First-principles data

DFT-r2SCAN run on Ba2 Co1 Cu2 O2 S2 (space group I4/mmm) finished: mean electron effective mass = 4.40 electron masses
r2SCAN+rVV10 run on Cs4Zn2SnGeTe8 (space group F222) finished: formation energy = -0.78 eV per atom
r2SCAN+U+rVV10 run on MnZrI6 (space group P-31c) finished: energy above hull = 0.0 meV/atom, density = 4.99 g/cm³, formation energy with spin-orbit coupling = -0.968 eV/atom
r2SCAN+rVV10 shifted to the HSE06 gap run on C15H19NO3 (space group P21) finished: refractive index at 589 nm (at 38° from a) = 1.62, refractive index at 589 nm (along b) = 1.73, refractive index at 589 nm (at 21° from c) = 1.75
r2SCAN+U shifted to the HSE06 gap run on CeCm3(PO4)4 (space group Cm) finished: refractive index at long wavelengths = 1.74, electronic permittivity = 3.02, refractive index at 589 nm = 1.75, birefringence at long wavelengths = 0.068, birefringence at 589 nm = 0.070, Abbe number = 78
DFT-r2SCAN run on As3 Ni4 Sr2 Zn1 (space group P-4m2) finished: nearest neighbours (Ni–As) = 2.40 Å, nearest neighbours (Ni–Zn) = 2.40 Å, nearest neighbours (Sr–As) = 3.18 Å
r2SCAN+U run on Ni1 O6 Si1 Y2 (space group Cmc21) finished: formation energy = -3.10 eV per atom
r2SCAN + SOC run on Bi1 Cl1 O2 Sr1 (space group Cmcm), conduction electrons finished: Seebeck coefficient at 900 K (doping 1e+18 per cm³) = -736 μV/K, Seebeck coefficient at 900 K (doping 1e+19 per cm³) = -538 μV/K, Seebeck coefficient at 900 K (doping 1e+20 per cm³) = -339 μV/K, Seebeck coefficient at 900 K (doping 1e+21 per cm³) = -142 μV/K
DFT-r2SCAN run on Cu1 La1 Sb1 (space group P63/mmc) finished: volume = 24.9 Å³ per atom
r2SCAN+rVV10 run on Cs1 H1 I3 Rb1 (space group Cmcm) finished: formation energy = -1.12 eV per atom
revPBE+D3 run on Ge1 Li2 Pb1 S4 (space group I-42m) finished: lattice constant a = 6.457 Å, lattice constant c = 7.622 Å [observed: a = 6.522, c = 7.76 Å]
Boltzmann equation in the hybrid HSE06 run on bunsenite (nickel(II) oxide), temperature: 300 (remark: without scattering by spins) finished: mean lattice thermal conductivity at 300 K by the Boltzmann equation in HSE06 = 39.50 W/(m K), lattice thermal conductivity in its worst direction at 300 K by the Boltzmann equation in HSE06 = 39.50 W/(m K), ratio of the best direction's lattice thermal conductivity to the worst's at 300 K by the Boltzmann equation in HSE06 = 1.00 [observed: thermal conductivity 20 W/(m K) (ceramic, 300 K, 11.5% porosity)]
DFT-PBEsol run on Ge1 Mg2 Sn1 (space group I4/mmm) finished: lowest optical phonon at the zone centre (negative if imaginary) = 73.95 cm⁻¹
DFT-HSE06 run on Br2 Se1 Y2 (space group R-3m) finished: calculated band gap = 0.00 eV
r2SCAN+rVV10 run on Fm-3m Ag(111) on P42/nmc HfO2(100), fit 4 (remark: this method failed a lab check: work of separation) finished: work of separation = 0.978 J/m²
r2SCAN+rVV10 with HSE06 band edges run on GST124 (space group R3m), Te-site N, under growth conditions most conducive to the defect, on the 3a site at (0, 0, 0.44) finished: formation energy with Fermi level in mid gap = 2.51 eV